Calculated properties

Sr2Cr2OSe2F2 (No. 139) was studied in r²SCAN, where its Néel transition temperature equals 322 K, its mean-field critical temperature equals 769 K, its Curie–Weiss θ equals -772 K, its spin-wave bandwidth equals 122 meV and its max. magnon speed equals 31 km s⁻¹. RuZn3 (No. 139) was studied in r²SCAN, where its Néel transition temperature equals 209 K, its mean-field critical temperature equals 368 K and its Curie–Weiss θ equals 293 K. Within r²SCAN+U, La2ScVO6 (P21/c) is found to have a Néel transition temperature of 20 K, a mean-field critical temperature of 26 K, a Curie–Weiss θ of -21 K, a spin-wave bandwidth of 7.9 meV, a max. magnon speed of 3.6 km s⁻¹ and a min. magnon speed of 2.6 km s⁻¹. Mg2Co2In (No. 127) was studied in r²SCAN, where its Néel transition temperature equals 1010 K, its mean-field critical temperature equals 1580 K, its Curie–Weiss θ equals 118 K, its spin-wave bandwidth equals 1070 meV, its max. magnon speed equals 160 km s⁻¹ and its min. magnon speed equals 130 km s⁻¹. V2PtN (P63/mmc) was studied in r²SCAN (remark: The state that began with all its spins parallel has lost its moments, and lies 1.5 meV per spin above this order in r2SCAN, which is far less than parallel spins do in the model. So its spins don't follow the model, and none of these values can be relied on), where its Néel transition temperature equals 84 K and its spin-wave bandwidth equals 154 meV. Within r²SCAN+U, alpha-Mn2GeO4 is found to have a Néel transition temperature of 44 K, a mean-field critical temperature of 73 K and a Curie–Weiss θ of -109 K. Measurements on Mn2GeO4 (Pnma) find a Néel temperature of 47 K (olivine, highest of three magnetic transitions) and a Curie-Weiss temperature of -162 K (orthorhombic). AgNiF3 (No. 167) was studied in r²SCAN+U, where its Néel transition temperature equals 143 K, its mean-field critical temperature equals 200 K, its Curie–Weiss θ equals -209 K, its spin-wave bandwidth equals 52 meV and its max. magnon speed equals 18 km s⁻¹. Zn2InCr3S8 (No. 166) was studied in r²SCAN, where its Néel transition temperature equals 86 K, its mean-field critical temperature equals 138 K, its Curie–Weiss θ equals 71 K, its spin-wave bandwidth equals 39 meV, its max. magnon speed equals 5.2 km s⁻¹ and its min. magnon speed equals 3.1 km s⁻¹. Within r²SCAN, LaPdF6 (P-1) is found to have a Néel transition temperature of 7.0 K, a mean-field critical temperature of 16 K and a Curie–Weiss θ of -17 K. Ba2Pb2YCu3O8 (No. 17) was studied in r²SCAN, where its Néel transition temperature equals 210 K, its mean-field critical temperature equals 366 K, its Curie–Weiss θ equals -329 K, its spin-wave bandwidth equals 439 meV and its max. magnon speed equals 140 km s⁻¹. RbCuCl2F (No. 140) was studied in r²SCAN+U, where its Néel transition temperature equals 106 K, its mean-field critical temperature equals 318 K, its Curie–Weiss θ equals -312 K, its spin-wave bandwidth equals 166 meV, its max. magnon speed equals 91 km s⁻¹ and its min. magnon speed equals 25 km s⁻¹. Within r²SCAN+U, KGeWO5 (No. 15) is found to have a Néel transition temperature of 34 K, a mean-field critical temperature of 59 K, a Curie–Weiss θ of 27 K, a spin-wave bandwidth of 48 meV, a max. magnon speed of 8.9 km s⁻¹ and a min. magnon speed of 3.6 km s⁻¹. CaMn2F6 (No. 136) was studied in r²SCAN+U, where its Néel transition temperature equals 18 K, its mean-field critical temperature equals 43 K, its Curie–Weiss θ equals -42 K, its spin-wave bandwidth equals 4.4 meV and its max. magnon speed equals 1.7 km s⁻¹. VO(SeO3)·H2O (No. 2) was studied in r²SCAN+U+rVV10 (remark: Some of its fitted couplings may be false, so none of these values can be relied on), where its Néel transition temperature equals 4.2 K, its mean-field critical temperature equals 7.5 K, its Curie–Weiss θ equals 0.14 K, its spin-wave bandwidth equals 5.3 meV, its max. magnon speed equals 1.5 km s⁻¹ and its min. magnon speed equals 0.31 km s⁻¹. SrCr2F6 (C2/m) was studied in r²SCAN+U, where its Néel transition temperature equals 16 K, its mean-field critical temperature equals 41 K, its Curie–Weiss θ equals -6.3 K, its spin-wave bandwidth equals 6.7 meV, its max. magnon speed equals 1.4 km s⁻¹ and its min. magnon speed equals 0.29 km s⁻¹. RbK2HgF6 (No. 14) was studied in r²SCAN, where its Néel transition temperature equals 2.2 K, its mean-field critical temperature equals 2.9 K, its Curie–Weiss θ equals -0.85 K and its spin-wave bandwidth equals 2.0 meV. NaOsH2Br8 (C2/m) was studied in r²SCAN+rVV10, where its Néel transition temperature equals 59 K, its mean-field critical temperature equals 110 K, its Curie–Weiss θ equals -139 K, its spin-wave bandwidth equals 21 meV, its max. magnon speed equals 17 km s⁻¹ and its min. magnon speed equals 4.3 km s⁻¹. Ca2Co (No. 139) was studied in r²SCAN (remark: With all its spins parallel, the crystal lies 106 meV per spin above this order in r2SCAN, which is far more than in the model. So its spins don't follow the model, and none of these values can be relied on), where its Néel transition temperature equals 455 K, its mean-field critical temperature equals 535 K and its spin-wave bandwidth equals 359 meV. Within r²SCAN+U, MnP4O11 (No. 14) is found to have a Néel transition temperature of 0.52 K, a mean-field critical temperature of 1.8 K, a Curie–Weiss θ of -1.8 K, a spin-wave bandwidth of 0.19 meV and a max. magnon speed of 0.17 km s⁻¹. Within r²SCAN+rVV10, KGd2CuSe4 (No. 63) is found to have a Néel transition temperature of 8.9 K, a mean-field critical temperature of 14 K, a Curie–Weiss θ of -18 K, a spin-wave bandwidth of 1.2 meV, a max. magnon speed of 0.58 km s⁻¹ and a min. magnon speed of 0.24 km s⁻¹. LiBa3OsO6 (No. 167) was studied in r²SCAN, where its Néel transition temperature equals 70 K, its mean-field critical temperature equals 111 K, its Curie–Weiss θ equals -109 K, its spin-wave bandwidth equals 20 meV, its max. magnon speed equals 15 km s⁻¹ and its min. magnon speed equals 6.8 km s⁻¹. Within r²SCAN+rVV10, CrPS4 (No. 2) is found to have a Néel transition temperature of 19 K, a mean-field critical temperature of 144 K, a Curie–Weiss θ of 139 K, a spin-wave bandwidth of 48 meV and a max. magnon speed of 1.5 km s⁻¹. Experiment gives CrPS4 (C2/m) a Néel temperature of 37.9 K (by magnetometry, on a single crystal). Within r²SCAN, LiRuTeO6 (No. 102) is found to have a Néel transition temperature of 40 K, a mean-field critical temperature of 71 K, a Curie–Weiss θ of -99 K, a spin-wave bandwidth of 15 meV, a max. magnon speed of 5.8 km s⁻¹ and a min. magnon speed of 2.3 km s⁻¹. CaAgZnF6 (No. 102) was studied in r²SCAN, where its Néel transition temperature equals 2.5 K, its mean-field critical temperature equals 24 K and its Curie–Weiss θ equals -28 K. ZrFeCoP2 (No. 119) was studied in r²SCAN, where its Néel transition temperature equals 280 K, its mean-field critical temperature equals 366 K, its Curie–Weiss θ equals 70 K and its spin-wave bandwidth equals 390 meV. Within r²SCAN+U+rVV10, MnAl2I2Br6 (No. 12) is found to have a Néel transition temperature of 1.2 K, a mean-field critical temperature of 1.6 K, a Curie–Weiss θ of -1.3 K, a spin-wave bandwidth of 0.18 meV and a max. magnon speed of 0.11 km s⁻¹. C9H8MnO6 (No. 4) was studied in r²SCAN+rVV10, where its Néel transition temperature equals 10 K, its mean-field critical temperature equals 37 K, its Curie–Weiss θ equals -37 K, its spin-wave bandwidth equals 3.8 meV and its max. magnon speed equals 2.8 km s⁻¹. MnInF3 (Pm-3m) was studied in r²SCAN+U, where its Néel transition temperature equals 66 K, its mean-field critical temperature equals 94 K, its Curie–Weiss θ equals -106 K, its spin-wave bandwidth equals 9.6 meV and its max. magnon speed equals 3.6 km s⁻¹. MnO2 (No. 84) was studied in r²SCAN+U, where its Néel transition temperature equals 97 K, its mean-field critical temperature equals 155 K and its spin-wave bandwidth equals 38 meV. In the lab, MnO2 (P42/mnm) shows a Néel temperature of 92.7 K (by muon spin rotation, on a polycrystal). BaGd2CoO5 (No. 71) was studied in r²SCAN+U, where its Néel transition temperature equals 50 K, its mean-field critical temperature equals 219 K, its Curie–Weiss θ equals -20 K, its spin-wave bandwidth equals 45 meV, its max. magnon speed equals 1.9 km s⁻¹ and its min. magnon speed equals 0.46 km s⁻¹. SrRhRuO6 (P312) was studied in r²SCAN, where its Néel transition temperature equals 284 K, its mean-field critical temperature equals 532 K, its Curie–Weiss θ equals -445 K, its spin-wave bandwidth equals 290 meV, its max. magnon speed equals 28 km s⁻¹ and its min. magnon speed equals 7.1 km s⁻¹. LiTlTcF6 (No. 163) was studied in r²SCAN, where its Néel transition temperature equals 1.2 K, its mean-field critical temperature equals 1.4 K, its Curie–Weiss θ equals -1.6 K and its spin-wave bandwidth equals 0.26 meV.